## cubic iridium(111) on cubic rubidium hexachloroplatinate (111)
r2SCAN+rVV10 results
remark: this method failed a lab check: work of separation
work of separation per unit area: 0.622 J/m²

## Ba3CaNp2O9 (#12)
DFT-r2SCAN results
magnetic moment: 0.0 μB per atom

## BaSrMgTeO6 (#216)
DFT-r2SCAN results
O 2p orbital occupancy per atom: 5.3
normalized first moment of the occupied O 2p projected density of states about the VBM: -2.05 eV

## ThCoSn (#189)
DFT-r2SCAN results
remark: metallic, and in good metals electrons carry most of the heat
K/G: 2.25
P-wave velocity VP: 4.16 km/s
transverse sound velocity: 2.20 km/s
average sound velocity: 2.46 km/s
Debye temperature θD: 265 K
minimum lattice contribution to the thermal conductivity: 0.62 W/(m·K)

## Pd3Pt3Ga2 (Pmmm)
DFT-r2SCAN results
electric field gradient Vzz at Ga: 0.53 ×10²¹ V/m²
ηQ(Ga): 0.68
magnitude of the Ga quadrupole coupling constant: 2.20 MHz
Ga NQR frequency ν_NQR (highest line): 1.18 MHz

## ordered Hf0.5Zr0.5Ge (010) (#26), 5.3 Å thick
r2SCAN+D3(BJ) results
surface energy σ: 2.4 J/m²

## Hf4InSn (Cmmm)
DFT-r2SCAN results
electric field gradient Vzz at In: -14.8 ×10²¹ V/m²
ηQ(In): 0.03
magnitude of the In quadrupole coupling constant: 277 MHz
In NQR frequency ν_NQR (highest line): 46.2 MHz
electric field gradient Vzz at Sn: -11.3 ×10²¹ V/m²
ηQ(Sn): 0.02

## hexagonal silicon nitride (10-10) on tetragonal strontium hydride bromide (001)
r2SCAN+rVV10 results
work of separation per unit area: 0.471 J/m²
shortest interatomic distance across the interface: 2.40 Å
interface dipole barrier: 0.660 eV

## USi3 (#221)
optB86b-vdW results
atomic volume: 16 Å³/atom
experiment: volume 16.36 Å³/atom (diffraction)

## FeNiIr6 (#123)
DFT-r2SCAN results
modulus of rigidity (G): 162 GPa
modulus of elasticity: 414 GPa
Poisson ratio: 0.28
density: 19.3 g/cc
K: 310 GPa
elastic anisotropy (universal index): 0.36

## rutile SnO2 (P42/mnm), -0.75% biaxial strain in the (100) plane
rigid-ion Morse (force field) results
strain-induced change in total energy: 1.378 meV atom⁻¹
avg. in-plane stress (+ = tension): -2.475 GPa

## NaScVF6 (#102)
r2SCAN+U results
electric field gradient Vzz at Na: 0.59 ×10²¹ V/m²
ηQ(Na): 0.95
magnitude of the Na quadrupole coupling constant: 1.49 MHz
Na NQR frequency ν_NQR (highest line): 0.849 MHz
electric field gradient Vzz at Sc: 1.83 ×10²¹ V/m²
ηQ(Sc): 0.79

## A15 V3Sb (100), V2Sb termination above V
DFT-r2SCAN results
workfunction: 4.0 eV

## MnFeO3 (#73)
r2SCAN+U results
ΔE to next VB (same spin): 0.07 eV

## C6H16Cl2N2O3 (#4)
r2SCAN+rVV10 results
atomic volume: 10 Å³/atom
experiment: volume 8.79 Å³/atom (293 K, diffraction)

## Zr2Pd9In (P4/mmm)
DFT-r2SCAN results
⟨q_Bader⟩(Zr): 1.82 e
⟨q_Bader⟩(Pd): -0.49 e
⟨q_Bader⟩(In): 0.81 e

## MgMnTiS4 (#74)
DFT-HSE06 results
calculated band gap Eg: 0.0 eV

## La2CuAlS5 (Cmc21), at 600 K
DFT-r2SCAN results
cubic-to-harmonic force ratio in percent at classical thermal displacements: 26
percentage of the inverse lifetime of heat-carrying phonons due to four-phonon collisions: 18
coherence contribution to lattice thermal conductivity in percent: 28

## Y2MgPd3Ge4 (#115)
DFT-r2SCAN results
Bader volume averaged over Y sites: 16.2 Å3
Bader volume averaged over Mg sites: 5.7 Å3
Bader volume averaged over Pd sites: 22.0 Å3
Bader volume averaged over Ge sites: 20.7 Å3

## delta-Ni2Si, dilute Te dopant
DFT-r2SCAN results
remark: it replaces Si; with a chemical potential of -1.27 eV for the replaced atom
E_sol relative to the pure solute element: 1.77 eV

## HfTi5 (#71)
DFT-r2SCAN results
bare Drude plasma energy: 2.42 eV
smallest eigenvalue of the unscreened plasma frequency tensor: 2.28 eV
lowest bulk plasmon energy: 8.96 eV
αs (opaque sample): 41 %
visible transmittance T_vis at a film thickness of 10 nm: 18 %
width of the hyperbolic frequency range: 0.00 eV

## CuMg5Cl12 (C2/m)
r2SCAN+U+rVV10 results
magnetic moment: 0.1 μB per atom

## Hf6AlSn2 (P-62m)
DFT-r2SCAN results
calculated electronic band gap Eg with SOC included: 0.00 eV

## AgGaSn (#8)
DFT-r2SCAN results
interband imaginary permittivity ε″ at 3 eV: 10
interband imaginary permittivity ε″ at 5 eV: 3.1